r2SCAN+SOC gives AgBa5 in P4/mmm, #123 a near-Fermi-level density of states (DOS, window half-width ≈ 0.2 eV) of 1.296 states/eV per atom. HSE06 gives Ni4La2P3 in I-4m2, #119 a near-Fermi-level density of states (DOS, window half-width ≈ 0.2 eV) of 0.198 states/eV per atom, a GH of 68.34 GPa, a VRH-averaged elastic modulus E of 175.4 GPa, a stiffness matrix element C11 of 240.3 GPa, a stiffness matrix element C12 of 80.67 GPa and a stiffness matrix element C13 of 85.19 GPa. HSE06 predicts that ZnAg2Sc3 in P4/mmm, #123 (in the Sc3Cu2Zn lattice) has a near-Fermi-level density of states (DOS, window half-width ≈ 0.2 eV) of 0.508 states/eV per atom. PBEsol predicts that Ni2BaAs2 in I4/mmm, #139 (in the BaRu2As2 lattice) has a near-Fermi-level density of states (DOS, window half-width ≈ 0.2 eV) of 0.761 states/eV per atom, a free-carrier plasma energy averaged over all directions of 4.479 eV, an unscreened plasma energy in the basal plane of 5.106 eV, a c-axis unscreened plasma energy of 2.834 eV, a direction-averaged ρλ of 11.63 10⁻¹⁶ Ω m² and a (ρλ)_ab of 9.013 10⁻¹⁶ Ω m². In the lab, unstrained Ni2BaAs2 (I4/mmm) shows a plasma energy of 4.67 eV (single crystal, in the basal plane, 300 K, reflectance). SOGGA predicts that Fe2Lu2O3Se2 in I4/mmm, #139 has a near-Fermi-level density of states (DOS, window half-width ≈ 0.2 eV) of 0.529 states/eV per atom, a spin polarization near the Fermi level of -45.92 % and a highest spin magnetic moment among all atomic sites of 2.753 μ_B. r2SCAN+rVV10 gives SrCuSn2Si in I4mm (on the lattice of SrPtSn2Si) a near-Fermi-level density of states (DOS, window half-width ≈ 0.2 eV) of 0.195 states/eV per atom. r2SCAN+SOC gives chromium nitride in P-6m2, #187 (in the MoN lattice) a near-Fermi-level density of states (DOS, window half-width ≈ 0.2 eV) of 1.548 states/eV per atom, a highest spin magnetic moment among all atomic sites of 1.877 μ_B and a max. abs. orbital moment on a single atom of 0.019 μ_B. In the lab, unstrained CrN (phase not stated) shows an ordered moment of 2.36 μB (for Cr, 4.2 K, low-temperature distorted phase, neutron diffraction). r2SCAN gives Hf3ZrIn2C2 in P3m1 a near-Fermi-level density of states (DOS, window half-width ≈ 0.2 eV) of 0.245 states/eV per atom. r2SCAN gives Ti3Os in Immm a near-Fermi-level density of states (DOS, window half-width ≈ 0.2 eV) of 1.004 states/eV per atom and a Fermi velocity averaged over the Fermi surface of 2.755 10⁵ m/s. PBEsol gives Pd2Pt2Ca2P3 in I-4m2, #119 a near-Fermi-level density of states (DOS, window half-width ≈ 0.2 eV) of 0.415 states/eV per atom. HSE12s gives PdWTe3Se in P3m1, #156 a near-Fermi-level density of states (DOS, window half-width ≈ 0.2 eV) of 0.282 states/eV per atom. PBEsol predicts that NbPbF6(001) surface in Fm-3m, #225 (thickness t = 8.8 Å) (remark: doubtful: a missing or small moment may come from starting with too little spin, or none) has a near-Fermi-level density of states (DOS, window half-width ≈ 0.2 eV) of 1.761 states/eV per atom. AM05 gives Ga4NAs2P in R3m, #160 a near-Fermi-level density of states (DOS, window half-width ≈ 0.2 eV) of 0.063 states/eV per atom. HSE06 predicts that LaBa4O5(100) surface in I4, #79 (thickness t = 12.8 Å) has a near-Fermi-level density of states (DOS, window half-width ≈ 0.2 eV) of 0.205 states/eV per atom. r2SCAN+SOC gives LaRh2B2O in I4/mmm (+4.5% shear strain between [110] and [001]) a near-Fermi-level density of states (DOS, window half-width ≈ 0.2 eV) of 0.335 states/eV per atom, an elastic strain energy of 7.385 meV per atom and a stress in shear of 4.136 GPa. WC gives Pt3OsY2Si4 in P-4m2, #115 (under biaxial strain of +2.4% in the (001) plane) a near-Fermi-level density of states (DOS, window half-width ≈ 0.2 eV) of 0.319 states/eV per atom.